compound  symmetry  case  functional  average volume per atom [Å³ per atom]  observed
CdPt4PdSb  P4/mmm  -  DFT-PBEsol  17  -
O$_{8}$V$_{2}$W  P1, No. 1  P1 order with 75% unlike pairs  PET-OMat-S (machine-learned potential)  13  -
K2NaCaBr5  Cmc21  -  r²SCAN+rVV10  32  -
VNbMoP$_{3}$  #146  -  SOGGA  14  -
Ba$_{2}$Li$_{3}$N$_{4}$Nb  C2/c, No. 15  -  DFT-r2SCAN  15  -
2H-niobium diselenide  -  -  r²SCAN+rVV10  22  volume = 21.44 Å³/atom (diffraction)
Co$_{2}$Sn$_{3}$  P6$_{3}$/mmc, No. 194  -  DFT-r2SCAN  19  -
Pd2AuSn4  R-3m  -  DFT-PBEsol  22  -
Nb$_{2}$Ti$_{5}$  C2/c, No. 15  -  DFT-r2SCAN  18  -
C16H14Cl2N4OZn  P-1  -  r²SCAN+rVV10  11  -
ordered In$_{0.625}$Ga$_{0.375}$As$_{0.625}$Sb$_{0.375}$  R3m, No. 160  +2.4% biaxial strain in the (0001) plane  vdW-DF3-opt2  30  -
MgN$_{5}$SrYZr$_{2}$  R3m, No. 160  -  DFT-r2SCAN  13  -